Calculated properties

r²SCAN predicts that RaSr2OsO6(O2) (P2/m) has an effective mass of electrons of 1.30 m0.

r2SCAN+rVV10 gives an Ia-3 Dy2O3(110)/Pca21 ZrO2(110) stack a W_sep of 3.25 J m⁻², a minimum distance across the interface d_min of 2.09 Å and a potential step due to the interface dipole of -1.10 eV.

r²SCAN gives Sc4CBiSb (Cmcm) a plasma frequency ωp of 2.46 eV, a vF,rms of 2.61 ×10⁵ m/s, a ρ0λ product of 23.4 ×10⁻¹⁶ Ω m², a minimum plasma frequency of 2.01 eV, an ωp,max of 2.71 eV and an electrical resistivity times electron mean free path (ρ·λ) for transport along the best axis of 20.0 ×10⁻¹⁶ Ω m².

r²SCAN gives AlNbO4 (C2/m) a square root of the a-axis mean-square displacement of O at 298 K of 0.083 Å, an rms displacement of O along the b axis at 298 K of 0.079 Å and a u_rms,∥c(O, 298 K) of 0.076 Å.

r2SCAN+rVV10 predicts that NaLa6OsI12 (R-3) has a V/N of 41.3 A^3/atom. As measured, NaLa6OsI12 (R-3) has a volume of 42.39 Å³/atom (diffraction).

r2SCAN+rVV10 predicts that La2TeS2 (P-3m1) has a mean atoms-in-molecules (AIM) basin volume for La of 22.2 Å³, a mean atoms-in-molecules (AIM) basin volume for Te of 45.4 Å³ and a mean atoms-in-molecules (AIM) basin volume for S of 30.4 Å³.

r²SCAN gives pyrochlore Ho2Pt2O7 an E_f of -2.28 eV atom⁻¹.

r²SCAN gives Cd2Zn5S7 (R3m) an E_f of -0.90 eV atom⁻¹.

r²SCAN predicts that Y2CuGe2 (C2/m) has a DOS at EF of 0.42 per eV per atom.

r²SCAN predicts that Na2Cu3Ge4O12 (P-1) (at 300 K) has a cubic anharmonicity of the forces at classical thermal amplitudes as a percentage of the harmonic term of 17, a % of heat-carrying phonon scattering from 4ph processes of 21 and a percentage contribution of tunneling to thermal conductivity of 18.

r²SCAN gives Rb2La2IrO7 (R-3c) a density of states effective mass for electrons of 13 m0, an effective density of states at the conduction band edge at 300 K of 1.2e+21 cm^-3, a separation between the lowest conduction band and the next one of the same spin of 0.00 eV, an effective mass of holes of 8.3 m0, a valence-band density-of-states effective mass of 10 m0 and a hole effective density of states (Nv) at 300 K of 8.1e+20 cm^-3.

r²SCAN predicts that Pd3S (Cmcm) has an intrinsic resistivity at 300 K of 30.0 uOhm cm.